orthorhombic IrNiPt₂ (Pmmm); PBEsol+DMFT; γ: 18.452 mJ/(mol K²)
tetragonal CoNi₄Ru₃ (P4/mmm); PBEsol+DMFT; γ: 61.640 mJ/(mol K²)
hexagonal TeTi₃ (P6₃/mmc); PBEsol+DMFT; γ: 15.984 mJ/(mol K²)
rhombohedral NiOSc₂ (R3m); PBEsol+DMFT; γ: 6.452 mJ/(mol K²)
orthorhombic Au₃Mo₂Ni₃ (Pmmn); PBEsol+DMFT; γ: 42.192 mJ/(mol K²)
BaSr2RuSb2O6 (P3m1), +1% biaxial strain in the (0001) plane; PBEsol+DMFT; γ: 8.26 mJ/(mol K²)
hexagonal Co₂Si (P6̄2m); PBEsol+DMFT; γ: 20.043 mJ/(mol K²)
monoclinic Se₃V₂ (P2₁/m), (010) facet, 6.5 Å thin film; PBEsol+DMFT; γ: 17.580 mJ/(mol K²)
tetragonal Au₃V (P4/mmm); PBEsol+DMFT (remark: not the ground state); γ: 22.992 mJ/(mol K²)
cubic CLiNi₃ (Pm3̄m); PBEsol+DMFT; γ: 29.030 mJ/(mol K²)
Ni2CoSn (F-43m); PBEsol+DMFT; γ: 14.160 mJ/(mol K²)
WIrRhAl (I4/mmm); PBEsol+DMFT; γ: 2.600 mJ/(mol K²)
Ti2InSi (P4/mmm); PBEsol+DMFT; γ: 5.968 mJ/(mol K²)
Sc2Ru4GaZn (P4/mmm); PBEsol+DMFT; γ: 27.744 mJ/(mol K²)
Ti2Co (I4/mcm); PBEsol+DMFT; γ: 10.983 mJ/(mol K²); vs expt.: Ti2Co (Fd-3m): Sommerfeld coefficient = 5.85 mJ/(mol K²) (by heat capacity, on a single crystal)
monoclinic Ge₂Si₂TiZr (C2/m); PBEsol+DMFT; γ: 8.766 mJ/(mol K²)
cubic AsFe₃ (Pm3̄m), (111) facet, 6.2 Å thin film; PBEsol+DMFT; γ: 148.00 mJ/(mol K²)
FePdP (P4/nmm), (100) surface, 10.8 Å film; PBEsol+DMFT; γ: 32.67 mJ/(mol K²)
tetragonal CuO₄Sr₂Zn (P4/mmm); PBEsol+DMFT; γ: 13.520 mJ/(mol K²)
rhombohedral HfS₆TaV (R3); PBEsol+DMFT; γ: 69.642 mJ/(mol K²)
Co6PdNi (Pmm2); PBEsol+DMFT; γ: 145.68 mJ/(mol K²)
TiNbCo5Pt (Pmm2); PBEsol+DMFT; γ: 24.424 mJ/(mol K²)
Sc4RhAg3 (P4/mmm); PBEsol+DMFT; γ: 14.688 mJ/(mol K²)
tetragonal FeGe₂ (I4/mcm), -2.4% strain along [001], no Poisson relaxation; PBEsol+DMFT; γ: 31.83 mJ/(mol K²)